First-principles data

* CO3Cl2 (space group Amm2): optB86b-vdW volume 20.8 Å³/atom
* epsilon-GaSe: rev-vdW-DF2 volume 25.0 Å³/atom [experiment: volume = 24.14 Å³/atom (diffraction)]
* Nb3As2Se5 (space group I4mm): DFT-r2SCAN volume 19.2 Å³/atom
* YNi3Be intermetallic (space group Pm-3m): DFT-r2SCAN volume 13.4 Å³/atom
* hexagonal close-packed Os, (0001)-plane biaxial strain: +1.6%: SevenNet-0 (machine-learned potential) volume 14.6 Å³/atom [experiment: unstrained Os (P63/mmc): volume = 13.98 Å³/atom (diffraction)]
* NiAs-type BiNi: DFT-PBE volume 19.8 Å³/atom
* KIO2F2 (space group P-4): DFT-r2SCAN volume 17.9 Å³/atom [experiment: KIO2F2 (Pca21): volume = 17.53 Å³/atom (diffraction)]
* Sc3InN4 (space group Pm-3m): PET-OMAD-S (machine-learned potential) volume 11.5 Å³/atom
* PtTe (space group P63/mmc): vdW-DF-cx volume 22.2 Å³/atom [experiment: volume = 19.93 Å³/atom (diffraction)]
* barium mercury telluride Ba2HgTe3 (space group Cmcm): r²SCAN+rVV10 volume 38.2 Å³/atom
* molybdenum osmium boride MoOsB (space group Pnma): DFT-PBE volume 12.1 Å³/atom
* Hf2Au intermetallic (space group I4/mmm): DFT-PBEsol volume 19.8 Å³/atom [experiment: volume = 20.19 Å³/atom (diffraction)]
* bcc Nb, (001)-plane biaxial strain: +0.75%: GFN1-xTB (tight binding) volume 19.2 Å³/atom [experiment: unstrained Nb (Im-3m): volume = 18.56 Å³/atom (diffraction)]
* MgHgS2 (space group P-4m2), +2% biaxial strain in the (001) plane: DFT-r2SCAN volume 24.4 Å³/atom
* ordered Si0.625Ge0.375 (space group P-43m): DFT-r2SCAN volume 21.1 Å³/atom
* Rb2NaVO4 (space group P-421m): DFT-r2SCAN volume 19.2 Å³/atom
* Fe2ThSiC (space group Cmcm): DFT-r2SCAN volume 14.7 Å³/atom
* strontium cobalt ruthenium oxide Sr2CoRuO6 (space group Cmc21): r²SCAN+U volume 12.2 Å³/atom
* Sc2Ni intermetallic (space group I4/mcm): DFT-PBE volume 19.2 Å³/atom
* NaCu4Te4 (space group P-6m2): DFT-r2SCAN volume 24.6 Å³/atom
* manganese fluoride Mn2F5 (space group C2221): r²SCAN+U volume 12.3 Å³/atom
* Ca3UO6 (space group R3): DFT-r2SCAN volume 14.7 Å³/atom [experiment: Ca3UO6 (P21): volume = 14.16 Å³/atom (diffraction)]
* NbMo intermetallic (space group Pm-3m): DFT (LDA) volume 15.9 Å³/atom
* TaWO7Cl (space group P-1): r²SCAN+rVV10 volume 13.9 Å³/atom
* Sb5Te4 (space group P-3m1): DFT-r2SCAN volume 32.3 Å³/atom
* Nb2CN (space group P3m1): vdW-DF2 volume 14.7 Å³/atom
* Mg5Pb intermetallic (space group R32): DFT-r2SCAN volume 23.3 Å³/atom
* vacancy-ordered double perovskite PdCs2Br6 (space group Fm-3m): rev-vdW-DF2 volume 33.0 Å³/atom
* cobalt nickel silicide CoNi2Si6 (space group Immm): r²SCAN+rVV10 volume 12.6 Å³/atom
* SnGe2O6 (space group P42/mnm): DFT-r2SCAN volume 10.2 Å³/atom
* Ga2TeS2 (space group I41md): DFT-r2SCAN volume 26.1 Å³/atom
* chromium copper hydride Cr2CuH2 (space group I4/mmm): DFT-PBEsol volume 7.9 Å³/atom